Computed values

Calculations on MnRh2Se4 (space group Fd-3m) with DFT-r2SCAN yield a volume of 20.8 A^3/atom.
Experimentally, ScN (Fm-3m) has a volume of 11.39 Å³/atom (diffraction). Calculations on rock salt ScN with DFT-r2SCAN yield a volume of 11.4 A^3/atom.
In experiments on unstrained GaP (F-43m), the volume is 20.24 Å³/atom (diffraction). With AM05, we obtain for GaP (+0.8% biaxial strain in the (001) plane) a volume of 20.3 A^3/atom.
With rVV10, we obtain for WMoIrCu (space group Pmm2) a volume of 15.0 A^3/atom.
Experiment gives unstrained AlAs (F-43m) a volume of 22.67 Å³/atom (diffraction). With GFN1-xTB (tight binding), we obtain for AlAs (-0.75% biaxial strain in the (001) plane) a volume of 21.6 A^3/atom.
In experiments on BP (F-43m), the volume is 11.77 Å³/atom (diffraction). Calculations on rock salt BP with PBE+D3 yield a volume of 9.9 A^3/atom.
Calculations on V3Rh5 (space group Amm2) with DFT-r2SCAN yield a volume of 13.5 A^3/atom.
In experiments on ICl (P21/c), the volume is 35.72 Å³/atom (diffraction). Calculations on ICl (space group P21/c) with r2SCAN+D4 yield a volume of 34.9 A^3/atom.
In the lab, Pt (Fm-3m) shows a volume of 15.08 Å³/atom (diffraction). With EAM (force field), we obtain for Pt a volume of 15.1 A^3/atom.
Calculations on ordered Al0.5In0.5P (space group P-4m2) with DFT-r2SCAN yield a volume of 22.9 A^3/atom.
In experiments on NaBO2 (R-3c), the volume is 11.08 Å³/atom (diffraction). Calculations on NaBO2 (space group R-3c) with DFT-r2SCAN yield a volume of 10.7 A^3/atom.
Calculations on LiRaCl3 (space group I4/mcm) with DFT-r2SCAN yield a volume of 24.4 A^3/atom.